SnSmTlBr6 (space group P312) | r2SCAN+rVV10 | volume per atom 37.0 A^3/atom
Au4Nb (space group R-3m) | PET-OMat-S (machine-learned potential) | volume per atom 18.0 A^3/atom
Na2CdSnSe2S2 (space group C2) | r2SCAN+rVV10 | volume per atom 24.3 A^3/atom
Bi3Sb2Se (space group P-3m1) | SCAN | volume per atom 30.5 A^3/atom
Sc4InN3 (space group P63/mmc) | HSE06 | volume per atom 14.1 A^3/atom
magnesium zirconate (space group R3c) | r2SCAN | volume per atom 11.5 A^3/atom
potassium cuprate(III) (space group Cmcm) | r2SCAN | volume per atom 17.3 A^3/atom; vs lab value: volume = 17.33 Å³/atom (diffraction)
SnLa3C2 (space group I4/mmm) | r2SCAN | volume per atom 24.9 A^3/atom
AgCu3Zr8 (space group P4/mmm) | r2SCAN | volume per atom 19.8 A^3/atom
Bi2AgBa7O2 (space group I4/mmm) | r2SCAN+rVV10 | volume per atom 34.8 A^3/atom
Sn4SSeTe2 (space group Pmm2) | LDA | volume per atom 27.4 A^3/atom
Na2AuH5 (space group I4mm) | r2SCAN | volume per atom 12.4 A^3/atom
Ga2Eu (space group Imma) | r2SCAN | volume per atom 21.9 A^3/atom; vs lab value: volume = 22.42 Å³/atom (diffraction)
Sr2GeB2O7 (space group P-42_1m) | r2SCAN | volume per atom 11.6 A^3/atom
GaInTeO6 (space group P312) | HSE06 | volume per atom 11.4 A^3/atom
Ga2Rh3Sc (space group Cmmm) | r2SCAN | volume per atom 14.4 A^3/atom
Sc2Ba3O5F2 (space group I4/mmm) | r2SCAN | volume per atom 15.9 A^3/atom
Cu2Hf2O5 (space group P1) | r2SCAN | volume per atom 12.5 A^3/atom
Zn3S2Te (space group I-4m2), -1% strain applied along the [001] axis | Stillinger-Weber (force field) | volume per atom 22.7 A^3/atom
ScLuTe2BrCl (space group Pmm2), +1.5% (001) biaxial strain | rVV10 | volume per atom 32.3 A^3/atom
Cd2K2STeSe (space group Cm), -1.5% (001) biaxial strain | PBEsol | volume per atom 30.3 A^3/atom
GaNiFeTa (space group I-4m2) | PBEsol | volume per atom 12.8 A^3/atom
SnTiO4 (space group I4_1md) | rigid-ion Morse (force field) | volume per atom 11.2 A^3/atom
Pt5Pd2B2 (space group P-1) | r2SCAN | volume per atom 14.2 A^3/atom
AlGa2Mg (space group P4/mmm) | r2SCAN | volume per atom 17.4 A^3/atom
Gd5Po2O10Cl3 (space group C2/m) | r2SCAN | volume per atom 17.6 A^3/atom
NiBF6 (space group P-1) | r2SCAN+U | volume per atom 12.2 A^3/atom
RuBiBaO6 (space group P312) | r2SCAN | volume per atom 16.3 A^3/atom
NiPt2W (space group I-4m2) | LDA | volume per atom 13.7 A^3/atom
TaNb5Mo6 (space group Immm), +3% biaxial strain in the (100) plane | SevenNet-0 (machine-learned potential) | volume per atom 17.3 A^3/atom
NbTaSc2Se8 (space group C2) | r2SCAN | volume per atom 23.2 A^3/atom
Cu2Nb (space group I4/mmm) | rMS-RPBEl | volume per atom 13.7 A^3/atom